DFT results

## Na₃Sr₂PaTe₆ [C2/m]
r2SCAN+rVV10 results
computed minimum direct band gap: 1.38 eV
computed E_gap with SO coupling: 1.18 eV

## interface between La(111) and KCl(001)
r2SCAN+rVV10 results
remark: this method failed a lab check: a work of adhesion's change between two substrates
ideal work of separation (W_sep): 0.44 J/m2
work of adhesion (lesser of the work of separation and twice the metal surface energy): 0.44 J/m2
equilibrium contact angle: 119 deg

## C₃H₅ClCu₂N₄S [C2/c]
r2SCAN+rVV10 results
average Bader volume per Cu atom: 13.7 Å3
average Bader volume per C atom: 8.8 Å3
average Bader volume per N atom: 11.5 Å3
average Bader volume per H atom: 6.4 Å3
average Bader volume per S atom: 22.0 Å3
average Bader volume per Cl atom: 28.4 Å3

## ZrIrCu [Cmcm], external pressure of 5 GPa
HSE06 hybrid DFT results
minimum optical phonon frequency ω_min at the Γ point (imaginary modes negative): 90.98 cm-1

## SbSe [R-3m]
rev-vdW-DF2 results
total magnetic moment per atom: 0.00 Bohr magnetons per atom

## AlSBr [C2/m]
r2SCAN+rVV10 shifted to the HSE06 gap results
refractive index at 589 nm in a direction 57° from the a axis: 1.95
refractive index along the b axis at 589 nm: 2.00
589 nm refractive index for polarization 32° off the c-axis: 2.06

## CrB₂ [R-3m]
r2SCAN meta-GGA results
incompressibility: 281 GPa
experiment: CrB2 (P6/mmm): bulk modulus = 228 GPa

## Ca15Cu16CrO32 [C2/m]
r2SCAN+U results
ρ: 4.83 g/cc
energy relative to competing phases: 49 meV/atom
density of states at the Fermi level: 0.08 per eV per atom

## Ca3Ge2As4 [P21/c], Te on As's site, site 4e at 0.0 0.56 0.75, in the growth that favours it most
r2SCAN with HSE06 band edges results
defect formation energy at mid-gap: 0.92 eV

## VMoPt₁₄ [P4/mmm]
r2SCAN meta-GGA results
absolute value of the spin moment μS at the V site (SOC included): 1.44 Bohr magnetons

## ZrTi₂N₃ [P4/nmm]
GGA-PBEsol results
incompressibility: 276 GPa

## Zn₃AsIBr₂ [Pm]
r2SCAN+rVV10 results
computed VBM–CBM gap: 1.85 eV

## CoRh₂Se₆ [C2/m]
r2SCAN meta-GGA results
incompressibility: 96 GPa

## amorphous In67Hf19Zn14 oxide
r2SCAN meta-GGA results
remark: a learned potential made the glass
static relative permittivity εr: 18.186

## AgIn₃P₂Se₂ [P-4m2]
MACE-MPA-0 (machine-learned potential) results
incompressibility: 51 GPa

## CaPbMnSe₃ [Cmcm]
r2SCAN+rVV10 results
total magnetic moment per atom: 0.00 Bohr magnetons per atom

## EuAlF₅ [Immm]
r2SCAN meta-GGA results
2p orbital population per F atom (occupied states): 5.6
F 2p-band center vs. VBM (occupied states): -8.25 eV

## WNb₂C₃ [Amm2]
r2SCAN meta-GGA results
formation enthalpy: -0.23 eV atom⁻¹

## Sr2ZrPd3As4 [P-4m2]
r2SCAN meta-GGA results
shear modulus G: 30.5 GPa
E-modulus: 81.8 GPa
lateral contraction ratio ν: 0.34
ρ: 6.99 g/cc
bulk modulus: 86.1 GPa
universal anisotropy index A^U: 0.07

## Tl3Zn2Cl2F5 [I4/mmm]
r2SCAN+rVV10 shifted to the HSE06 gap results
absorption threshold for vertical transitions at α = 1 μm⁻¹: 4.03 eV
computed optical absorption onset relative to Eg: 0.35 eV
absorption threshold for vertical transitions at α = 10 μm⁻¹: 4.87 eV
α at 589 nm (direct transitions only): 0.00 per μm
theoretical maximum power conversion efficiency of a 0.5 μm thick solar cell from direct absorption: 0.0 %

## Ba₂NiSi₃ [P-62m]
r2SCAN meta-GGA results
avg. Bader charge (Ba): 1.22 e
avg. Bader charge (Ni): -0.50 e
avg. Bader charge (Si): -0.65 e

## Ti₁₀Ga₃Sb₃ [P-62m]
r2SCAN meta-GGA results
colour parameter L*: 77
colour parameter a*: 1
CIE 1976 b* coordinate: 11
C*ab: 11

## La2Pd5Cu2 [P4/mmm]
r2SCAN meta-GGA results
avg. Bader charge (La): 1.56 e
avg. Bader charge (Pd): -0.52 e
avg. Bader charge (Cu): -0.25 e

## BaCaSi [P4/nmm]
r2SCAN meta-GGA results
principal EFG component Vzz at the Ba site: 3.34 ×10²¹ V/m²
electric field gradient asymmetry η at the barium nucleus: 0.00
Ba quadrupolar coupling magnitude: 19.0 MHz
highest zero-field quadrupole resonance frequency of the Ba nuclei: 9.52 MHz
principal EFG component Vzz at the Ca site: 0.79 ×10²¹ V/m²
electric field gradient asymmetry η at the calcium nucleus: 0.00